First-principles data

r²SCAN run on BaOsH9 (space group P63/mmc) finished: σ_abs/V for a small spherical nanoparticle in water at λ = 400–700 nm = 16 μm²/μm³, σ_abs/V for a small spherical nanoparticle in water at λ = 700–1350 nm = 19 μm²/μm³
r²SCAN run on LaPdSi3 (space group I4mm, tetragonal) finished: interband contribution to ε_2 at 0.5 eV = 56, interband contribution to ε_2 at 0.75 eV = 31, interband contribution to ε_2 at 1 eV = 28, interband contribution to ε_2 at 1.25 eV = 27, interband contribution to ε_2 at 1.5 eV = 25, interband contribution to ε_2 at 2 eV = 23
r²SCAN run on BaSi2O5 (space group C2/c) finished: high-frequency dielectric constant ε_∞ = 2.62, ionic dielectric constant = 5.69, refraction index = 1.62, linear birefringence = 0.025, below-bandgap Fresnel reflectance = 0.056, optical polarizability = 10.2 Å³ per formula unit [experiment: BaSi2O5 (sanbornite (β, orthorhombic), Pnma): refractive index = 1.617 (at 589 nm, single value for biaxial crystal)]
r²SCAN run on Sr2CuAu (space group P21/m, monoclinic) finished: G = 18.1 GPa, Young's modulus (Y) = 46.5 GPa, Poisson's ratio σ = 0.28, ρ = 6.27 g cm⁻³, hydrostatic bulk modulus = 35.8 GPa, A_U = 0.24
r²SCAN+rVV10 run on Ru3Zn2Si (space group Cmmm, orthorhombic) finished: ΔH_f = -0.23 eV atom⁻¹
r²SCAN run on M'-LuTaO4, neutral oxygen vacancy, at (0.27, 0.43, -0.0), Wyckoff 4g, in the O-rich regime finished: unrelaxed formation energy E_f = 6.42 eV, Δμ_tot = 0.0 Bohr magnetons
r²SCAN, Reuss's bound at 300 K run on ZrSiS (space group P4/nmm, tetragonal) finished: bulk modulus (Reuss bound) at room temperature calculated with r²SCAN = 126.5 GPa [experiment: bulk modulus = 141 GPa (tetragonal PbFCl-type, high-pressure synchrotron XRD)]
r²SCAN, from the optical spectrum run on D019 WIr3 (space group P63/mmc) finished: Drude plasma energy ħω_p = 5.07 eV
r²SCAN run on V2BC (space group Cmcm, orthorhombic) finished: ΔH_f = -0.72 eV atom⁻¹
r²SCAN run on Ca2Pt3Ga4Si (space group P-4m2, tetragonal) finished: ρ = 8.70 g cm⁻³
r²SCAN shifted to the HSE06 gap run on Na3Mn2TaS6 (space group C2/m) finished: calculated onset–gap separation (E_onset − E_gap) = 0.10 eV, photon energy at which the direct absorption coefficient reaches 10 μm⁻¹ = 1.87 eV, absorption coefficient at 589 nm from direct transitions = 30 per μm, ideal solar cell efficiency for a 0.5 μm thick absorber with direct absorption only = 28.2 %
PET-OMat-S (machine-learned potential) run on Cs2RbRhO6 (space group Fm-3m, cubic) finished: B_0 = 28 GPa